DFT results

a learned potential, harmonic, on a structure that the potential relaxed and DFT didn't gives CsRb2KS4 in Pmm2 an upper edge divided by lower edge of the lowest-frequency gap in the phonon spectrum computed with a machine-learning force field (1 without a gap) of 2.61, a zero-point energy from a machine-learned potential of 24.8 meV/atom and a S_vib (298 K, MLIP) of 341.6 J/(mol K).
PBEsol with the coupling to phonons predicts that ThCr2Si2-type BaRu2As2 has an electronic heat capacity coefficient γ_el of 4.60 mJ/(mol K²). Measurements on it find a Sommerfeld coefficient of 4.9 mJ/(mol K²) (below 8 K, from the heat capacity, on a polycrystal).
PBEsol, quasi-harmonic to first order, at constant pressure, with the electrons' part, if any gives Zr5Sb3P in P6_3/mcm a heat capacity at constant pressure at 300 K by PBEsol of 218.7 J/(mol K).
PBEsol, quasi-harmonic to first order, at constant pressure, with the electrons' part, if any gives PrRuBN in P4/nmm a heat capacity at constant pressure at 300 K by PBEsol of 82.4 J/(mol K).
a learned potential, harmonic, at constant volume, on a structure that the potential relaxed and DFT didn't predicts that K2CdSiS4 in I-42m has a harmonic phonon heat capacity at 298 K calculated with a machine-learned potential of 178.4 J/(mol K).
PET-OMAD-S (machine-learned potential) predicts that rock-salt TiN has an orientation-averaged linear thermal expansion coefficient α_L(300 K) of 5.562 ×10⁻⁶ K⁻¹, a Grüneisen parameter at room temperature of 1.446, a heat capacity at constant pressure (300 K) of 36.74 J/(mol K) and an entropy at 298.15 K of 30.28 J/(mol K). When it is measured, the linear thermal expansion coefficient is 9.35 10⁻⁶/K (cubic), the heat capacity is 37.1 J/(mol K) (298.15 K) and the standard entropy is 7.24 cal/(mol K) (NaCl type, 298 K).
r2SCAN+rVV10, harmonic, at constant volume predicts that frohbergite (FeTe2) (element: Te) has a harmonic heat capacity C_V at 298 K (r2SCAN) of 69.9 J/(mol K). Measurements on it find a heat capacity of 73.89 J/(mol K) (302.2 K).
DFT-PBEsol gives B2 HfRu in Pm-3m an orientation-averaged linear thermal expansion coefficient α_L(300 K) of 6.205 ×10⁻⁶ K⁻¹, a Grüneisen parameter at room temperature of 1.669, a heat capacity at constant pressure (300 K) of 48.24 J/(mol K) and an entropy at 298.15 K of 67.72 J/(mol K).
PET-MAD, anharmonic (SCPH), on a structure that the potential relaxed and DFT didn't gives ordered KHg0.5Cd0.5Sb in P-4m2 (temperature: 600) a F_vib(600 K, SCPH, MLIP) of -261.1 meV/atom, a vibrational entropy at 600 K from SCPH with a machine-learning potential of 200.7 J/(mol K), a temperature above which the structure is dynamically stable by SCPH with a machine-learning interatomic potential of 0.0 K and a σ^A (600 K, SCPH, MLIP, no zero-point motion) of 0.51.
PBEsol, harmonic predicts that TiNb2Ge2 in P4/mbm (element: Ge) has a PBEsol first phonon gap edge ratio (upper/lower, 1 if gapless) of 1, a zero-point vibrational energy calculated with PBEsol of 38.8 meV/atom, a vibrational contribution to the entropy at T = 298 K from DFT-PBEsol of 137.0 J/(mol K), a PBEsol germanium phonon band center of 215 1/cm, a germanium mean force constant ⟨F⟩ calculated with PBEsol of 218 N/m and a DFT-PBEsol per-axis ⟨u²⟩^(1/2) of Ge at T = 0 K of 0.035 angstrom.
PET-MAD, harmonic, on a structure that the potential relaxed and DFT didn't predicts that InSiI5 in C2/c has an upper edge divided by lower edge of the lowest-frequency gap in the phonon spectrum computed with a machine-learning force field (1 without a gap) of 1.21, a zero-point energy from a machine-learned potential of 20.3 meV/atom and a S_vib (298 K, MLIP) of 385.0 J/(mol K).
PBEsol, harmonic gives ordered CuGa0.5Al0.5S2 in I-4 a PBEsol first phonon gap edge ratio (upper/lower, 1 if gapless) of 1.14, a zero-point vibrational energy calculated with PBEsol of 43.7 meV/atom and a vibrational contribution to the entropy at T = 298 K from DFT-PBEsol of 111.6 J/(mol K).